Calculated properties

Formula	Symmetry	System	Functional	Remark	Result	experiment
orthorhombic BeCd2O3	Imm2, #44	-	DFT (r2SCAN)	doubtful	average electronic part of the relative permittivity 4.812; static refractive index n(0) averaged over directions 2.194	-
Sc2Al3SiGe	P-1	+4.5% biaxial strain in the (001) plane	PET-OMat-S (machine-learned potential)	-	cell volume per atom 18.7 Å3/atom	-
tetragonal Fe2Pt	P4/mmm, #123	-	DFT (r2SCAN)	-	theoretical Eg 0.00 eV	-
orthorhombic Rb2K2Sr3CaP4	Fmm2, #42	-	r²SCAN+D3(BJ)	-	harmonic average of the effective mass of holes over crystal directions 0.940 m₀	-
tetragonal ScZr2ZnN	P4/mmm, #123	V_Zr⁰, supercell of 30 atoms	r²SCAN+D3(BJ)	-	average DOS within approximately ±0.4 eV of the Fermi level 0.519 states/eV per atom	-
tetragonal PdAu4Be5	P4/mmm, #123	-	DFT (r2SCAN)	-	compression modulus 165 GPa	-
Zr0.67Cu0.33 glass	-	-	DFT (r2SCAN)	a learned potential made the glass	mass density ρm 7.03 g/cm3	-
orthorhombic LaRhGe2	Cmcm, #63	-	DFT (r2SCAN)	-	superconducting gap variation across the Fermi surface (r2SCAN, SOC-corrected where applicable) 34 %; defect-free London length λL calculated with r2SCAN, including the spin-orbit correction if any 54 nm; clean-limit coherence length (r2SCAN, with any SOC correction) 301 nm; product λ⟨ω²⟩ of EPC constant and mean square phonon frequency in r2SCAN, with any SOC correction 126 meV²; logarithmic average phonon frequency ω_log in r2SCAN, including any spin-orbit correction 12.4 meV	-
orthorhombic Zr3Rh5	Cmmm, #65	-	DFT (r2SCAN)	-	DOS(EF) 0.40 per eV per atom	-
orthorhombic Ti2AgAu3	Imma, #74	-	DFT (PBEsol)	-	cell volume per atom 16.6 Å3/atom	-
orthorhombic Rb3K3Te2F2	Fmmm, #69	-	r²SCAN+D3(BJ)-ATM	-	ΔEf -1.95 eV/atom	-
hexagonal Mg6AuBi2	P-62m, #189	-	DFT (r2SCAN)	-	average Bader charge of Mg 1.50 e; average Bader charge of Au -4.21 e; average Bader charge of Bi -2.39 e	-
rhombohedral Mg2InCr3S8	R-3m, #166	-	DFT (r2SCAN)	-	high-frequency edge of the phonon DOS 406 cm-1; highest zone-center longitudinal optical phonon frequency 395 cm-1; average phonon frequency 243 cm-1; Debye temperature from the mean lattice vibrational frequency 467 K; maximum phonon gap 7 cm-1; ZPVE 45.2 meV per atom	-
silicon-III	-	-	DFT (PBEsol)	metallic, and in good metals electrons carry most of the heat; the lattice part leaves out scattering by electrons, so may be too high	lowest q = 0 optical phonon frequency ν_opt (minus sign if imaginary) 148.6 cm-1; κl,avg (300 K) 13.13 W/(m·K); directionally averaged lattice thermal conductivity at 300 K without isotope scattering 13.32 W/(m·K)	thermal conductivity 20 W/(m K) (polycrystal, 300 K, measured total)
hexagonal ScTiNi	P-62m, #189	(10-10) face, 9.1 Å slab	hybrid DFT (HSE06)	-	theoretical Eg 0.00 eV	-
cubic Li4Al3Ge3O12Cl	P-43n, #218	calculated at 600 K	DFT (r2SCAN)	-	Λ_median of heat-carrying phonons 33 nm; median group velocity vg of the heat carriers 2.9 km/s; median phonon lifetime (heat-carrying modes) 11 ps	-